r²SCAN run on orthorhombic Mn-Rh-Pt compound Mn3Rh3Pt2 (Cmmm) finished: energy above the ground-state hull = 49 meV per atom, cohesive energy = 5.12 eV atom⁻¹, electronic density of states at the Fermi level N(EF) = 0.71 per eV per atom, unenhanced Sommerfeld coefficient γ = 13.36 mJ/(mol K²), theoretical density = 12.63 g/cm³, ΔEf with SOC = -0.441 eV atom⁻¹
harmonic phonons (r2SCAN, with PBEsol+U's Born charges) run on orthorhombic CuNb2O6 (copper niobium oxide) (I222) finished: r2SCAN ratio of the top to the bottom of the first phonon gap (1 if gapless) = 1.02, E_ZPE (r2SCAN) = 68.1 meV per atom, r2SCAN vibrational entropy at 298 K = 167.4 J/(mol K), harmonic heat capacity CV at 298 K (r2SCAN) = 171.0 J/(mol K)
r²SCAN run on tetragonal La-Zn-In-Al compound La2Zn3InAl4 (P-4m2) finished: energy above the ground-state hull = 24 meV per atom, cohesive energy = 3.38 eV atom⁻¹, electronic density of states at the Fermi level N(EF) = 0.24 per eV per atom, unenhanced Sommerfeld coefficient γ = 5.6 mJ/(mol K²), theoretical density = 5.57 g/cm³
r2SCAN+rVV10 run on trigonal KSrBiCl6 (potassium strontium bismuth chloride) (P-31c) finished: CV at 50 K = 100.8 J/(mol K), CV at 100 K = 166.5 J/(mol K), CV at 200 K = 206.1 J/(mol K), CV at 298 K = 216.0 J/(mol K), CV at 600 K = 222.3 J/(mol K), CV at 1000 K = 224.1 J/(mol K)
GGA-PBEsol run on hexagonal Ti-Cu compound TiCu2 (P6/mmm) finished: standard entropy at 298.15 K = 92.16 J/(mol K)
PBEsol+DMFT run on tetragonal Zr-Ti-Zn compound ZrTiZn (I4mm), in the ZrTiAg lattice finished: Sommerfeld coefficient = 11.565 mJ/(mol K²)
PBEsol+DMFT run on orthorhombic ZrV2O (zirconium vanadium oxide) (Cmmm) finished: Sommerfeld coefficient = 16.832 mJ/(mol K²)
PBEsol+DMFT run on trigonal TiSn3S2Se4Te2 (P3m1) finished: Sommerfeld coefficient = 11.21 mJ/(mol K²)
r²SCAN run on orthorhombic La-Au-Ga compound LaAuGa (Pnma) finished: energy above the ground-state hull = 43 meV per atom, cohesive energy = 4.26 eV atom⁻¹, electronic density of states at the Fermi level N(EF) = 0.84 per eV per atom, unenhanced Sommerfeld coefficient γ = 5.91 mJ/(mol K²), theoretical density = 9.63 g/cm³, ΔEf with SOC = -0.888 eV atom⁻¹
PBEsol+DMFT run on rhombohedral Ni3Te4 (nickel telluride) (R-3m), under 15 GPa finished: Sommerfeld coefficient = 12.474 mJ/(mol K²)
r²SCAN run on orthorhombic Y3Ru2Ge2 (yttrium ruthenium germanide) (Pbcm) finished: energy above the ground-state hull = 12 meV per atom, cohesive energy = 5.42 eV atom⁻¹, electronic density of states at the Fermi level N(EF) = 0.40 per eV per atom, unenhanced Sommerfeld coefficient γ = 6.58 mJ/(mol K²), theoretical density = 7.05 g/cm³
r2SCAN+rVV10 run on cubic Er4Sb3 (erbium antimonide) (I-43d) (remark: 4f levels left out) finished: energy above the ground-state hull = 44 meV per atom, electronic density of states at the Fermi level N(EF) = 0.88 per eV per atom, unenhanced Sommerfeld coefficient γ = 14.56 mJ/(mol K²), theoretical density = 9.33 g/cm³, ΔEf with SOC = -1.142 eV atom⁻¹
r2SCAN+rVV10 run on α-nitrogen (N) finished: lattice vibrational entropy at 50 K = 1.56 k_B per atom, lattice vibrational entropy at 100 K = 3.05 k_B per atom, lattice vibrational entropy at 200 K = 4.73 k_B per atom, lattice vibrational entropy at 298 K = 5.71 k_B per atom, lattice vibrational entropy at 600 K = 7.47 k_B per atom, lattice vibrational entropy at 1000 K = 8.80 k_B per atom
r²SCAN run on orthorhombic Tb-Ni-Ga compound TbNiGa2 (Cmcm) finished: CV at 50 K = 32.4 J/(mol K), CV at 100 K = 68.8 J/(mol K), CV at 200 K = 90.0 J/(mol K), CV at 298 K = 95.2 J/(mol K), CV at 600 K = 98.4 J/(mol K), CV at 1000 K = 99.2 J/(mol K)
r2SCAN+U+rVV10 run on monoclinic Mn3Cl7F (Cm) finished: energy above the ground-state hull = 46 meV per atom, electronic density of states at the Fermi level N(EF) = 0.06 per eV per atom, unenhanced Sommerfeld coefficient γ = 1.6 mJ/(mol K²), theoretical density = 3.00 g/cm³
r²SCAN run on orthorhombic Ir-In compound IrIn3 (Pnma) finished: CV at 50 K = 48.0 J/(mol K), CV at 100 K = 79.6 J/(mol K), CV at 200 K = 94.0 J/(mol K), CV at 298 K = 97.2 J/(mol K), CV at 600 K = 99.2 J/(mol K), CV at 1000 K = 99.6 J/(mol K)
harmonic phonons (r2SCAN, with PBEsol+U's Born charges) run on Sc2VON2 (P-3m1) finished: r2SCAN imaginary soft-mode frequency (most negative value, 0 if none) = 0 cm^-1, maximum phonon wavenumber at the r2SCAN level = 666 cm^-1, mean phonon wavenumber at the r²SCAN level = 384 cm^-1, r2SCAN ratio of the top to the bottom of the first phonon gap (1 if gapless) = 1, E_ZPE (r2SCAN) = 71.4 meV per atom, r2SCAN vibrational entropy at 298 K = 91.8 J/(mol K)
r²SCAN run on BaSr2Al6 (P6/mmm) finished: energy above the ground-state hull = 37 meV per atom, cohesive energy = 3.28 eV atom⁻¹, electronic density of states at the Fermi level N(EF) = 0.48 per eV per atom, unenhanced Sommerfeld coefficient γ = 10.26 mJ/(mol K²), theoretical density = 2.97 g/cm³
r²SCAN run on orthorhombic Ba-Sr-Mg compound Ba3Sr2Mg3 (Immm) finished: energy above the ground-state hull = 42 meV per atom, cohesive energy = 1.88 eV atom⁻¹, electronic density of states at the Fermi level N(EF) = 0.65 per eV per atom, unenhanced Sommerfeld coefficient γ = 12.24 mJ/(mol K²), theoretical density = 2.98 g/cm³
r²SCAN run on orthorhombic La-Ir-Ga compound La3Ir3Ga (Cmcm) finished: energy above the ground-state hull = 40 meV per atom, cohesive energy = 5.94 eV atom⁻¹, electronic density of states at the Fermi level N(EF) = 0.45 per eV per atom, unenhanced Sommerfeld coefficient γ = 7.42 mJ/(mol K²), theoretical density = 11.05 g/cm³, ΔEf with SOC = -0.779 eV atom⁻¹
r²SCAN run on monoclinic CuF2 finished: lattice vibrational entropy at 50 K = 5.4 J/(mol K), lattice vibrational entropy at 100 K = 20.1 J/(mol K), lattice vibrational entropy at 200 K = 50.1 J/(mol K), lattice vibrational entropy at 298 K = 73.5 J/(mol K), lattice vibrational entropy at 600 K = 121.5 J/(mol K), lattice vibrational entropy at 1000 K = 158.7 J/(mol K); vs measured: standard entropy 77.43 J/(mol K) (298.15 K, low-temperature calorimetry)
PBEsol+DMFT run on cubic Zr-Fe-Rh-Ga compound ZrFeRhGa(110) surface (F-43m), film 6.5 angstroms in thickness finished: Sommerfeld coefficient = 38.960 mJ/(mol K²)
PBEsol+DMFT run on hexagonal Y-Ni-Ga compound YNi2Ga (P6_3/mmc) finished: Sommerfeld coefficient = 5.972 mJ/(mol K²)
PBEsol+DMFT run on tetragonal Mo-Al compound Mo2Al3 (I4/mmm), under 6 GPa finished: Sommerfeld coefficient = 6.665 mJ/(mol K²)
r²SCAN run on hexagonal Ca-Zr-Ir compound Ca2ZrIr3 (P6_3/mmc) finished: energy above the ground-state hull = 0.0 meV per atom, cohesive energy = 5.85 eV atom⁻¹, electronic density of states at the Fermi level N(EF) = 0.81 per eV per atom, unenhanced Sommerfeld coefficient γ = 11.40 mJ/(mol K²), theoretical density = 10.69 g/cm³, ΔEf with SOC = -0.634 eV atom⁻¹
PET-OMAD-S (machine-learned potential) run on trigonal Fe3Ti2Si (iron titanium silicide) (P-3m1) finished: average linear thermal expansion coefficient at 300 K = 8.011 10⁻⁶/K, Grüneisen coefficient at a temperature of 300 K = 1.645, Cp at 300 K = 132.06 J/(mol K)
PET-OMAD-S (machine-learned potential) run on defect chalcopyrite HgAl2Te4 finished: lowest optical phonon frequency at Γ (imaginary shown as negative) = 40.37 cm^-1, average linear thermal expansion coefficient at 300 K = 6.756 10⁻⁶/K, Grüneisen coefficient at a temperature of 300 K = 0.469, Cp at 300 K = 165.41 J/(mol K), standard entropy at 298.15 K = 295.89 J/(mol K)
r²SCAN run on RbCoH3 (P63/mmc) finished: energy above the ground-state hull = 0.0 meV per atom, cohesive energy = 2.72 eV atom⁻¹, electronic density of states at the Fermi level N(EF) = 0.05 per eV per atom, unenhanced Sommerfeld coefficient γ = 0.60 mJ/(mol K²), theoretical density = 3.59 g/cm³
PBEsol+DMFT run on orthorhombic LaNi2SbC (Cmcm) finished: Sommerfeld coefficient = 8.435 mJ/(mol K²)
r²SCAN run on orthorhombic HfZr2NiAu2Al3 (Amm2) finished: energy above the ground-state hull = 0.0 meV per atom, cohesive energy = 5.15 eV atom⁻¹, electronic density of states at the Fermi level N(EF) = 0.35 per eV per atom, unenhanced Sommerfeld coefficient γ = 7.29 mJ/(mol K²), theoretical density = 9.42 g/cm³, ΔEf with SOC = -0.738 eV atom⁻¹
a learned potential, harmonic, at constant volume, without any electrons' part, on a structure that the potential relaxed and DFT didn't run on orthorhombic La2NiN (lanthanum nickel nitride) (Cmcm) finished: harmonic vibrational heat capacity at T = 298 K using a machine-learning force field (MLFF) = 94.0 J/(mol K)
r²SCAN run on MgGa2SiAs4 (I-42m) finished: lattice vibrational entropy at 50 K = 25.6 J/(mol K), lattice vibrational entropy at 100 K = 78.4 J/(mol K), lattice vibrational entropy at 200 K = 173.6 J/(mol K), lattice vibrational entropy at 298 K = 242.4 J/(mol K), lattice vibrational entropy at 600 K = 375.2 J/(mol K), lattice vibrational entropy at 1000 K = 475.2 J/(mol K)